Co7 Mn1 (No. 225); HSE06; calculated E_gap 0.00 eV
Br3 Cl1 Mo1 O1 (No. 1); TM; calculated E_gap 0.73 eV
Cl8 Cu2 Ru1 Tl1 (No. 2); r2SCAN+U+rVV10; calculated E_gap 0.14 eV
C17H15N7O (No. 2); HSE06; calculated E_gap 3.63 eV
MgCuZn2 (P4/mmm); r2SCAN; calculated E_gap 0.00 eV
As1 Cu2 Mn1 O6 (No. 1); HSE06; calculated E_gap 0.97 eV
TlCO2H (No. 52), (001) surface plane, 11.7 Å thick layer; r2SCAN+SOC; calculated E_gap 3.30 eV
Hf1 O2 (No. 29), P = 5 GPa; DSH; calculated E_gap 6.99 eV [experimental value: Hf1 O2 (phase not stated) at ambient pressure: band gap = 5.8 eV (approximate)]
Ir1 Si1 Te1 (No. 14); r2SCAN; calculated E_gap 1.13 eV
Sr2CdWO6 (P21/c); DD-RSH-CAM with spin-orbit coupling; calculated E_gap 5.82 eV
S (No. 136); HSE06+D3(BJ); calculated E_gap 0.00 eV [experimental value: S (Fddd): band gap = 2.6 eV (300 K)]
Ga1 Sb1 Se4 (No. 112), at the lattice parameters of GaPSe4; TPSSh; calculated E_gap 1.94 eV
As2 Cu1 Fe2 H2 O10 (No. 2); HSE06; calculated E_gap 3.90 eV
Li3 Mn1 N3 Na1 (No. 148); HSE06; calculated E_gap 0.00 eV
Ba2GaSe4 (P21/c); HSE06; calculated E_gap 1.91 eV [experimental value: band gap = 1.63 eV (UV/vis/NIR diffuse reflectance)]
I4 S1 Tl6 (No. 128); HSE06; calculated E_gap 2.01 eV [experimental value: band gap = 2.04 eV]